Experimental results

Measurements on K2SiF6 (P63mc, 18 atoms per cell, diffraction) yield a unit cell volume of 255 Å³.
By experiment, one obtains for Fe1.5Cr0.5Nb (alloy, C14, P63/mmc, 12 atoms per cell, powder, XRD Rietveld) a unit cell volume of 163 Å³.
Measurements on Cs6Ni5F6 (Cmce, Z = 4, diffraction) yield a unit cell volume of 1930 Å³.
Measurements on Sm3S4 (Th3P4 type, I-43d, Z = 4) yield a unit cell volume of 624 Å³.
Measurements on Fe3PO7 (rhombohedral, hexagonal setting, R3m, hexagonal axes, Z = 3, 300 K, powder X-ray diffraction) yield a unit cell volume of 381 Å³.
Measurements on MgTa2O6 (tetragonal, FeTa2O6 type, P42/mnm, 18 atoms per cell) yield a unit cell volume of 204 Å³.
Measurements on Ce2O2S (hexagonal, P-3m1, Z = 1) yield a unit cell volume of 94 Å³.
By experiment, one obtains for YSe (Fm-3m, Z = 4) a unit cell volume of 186 Å³.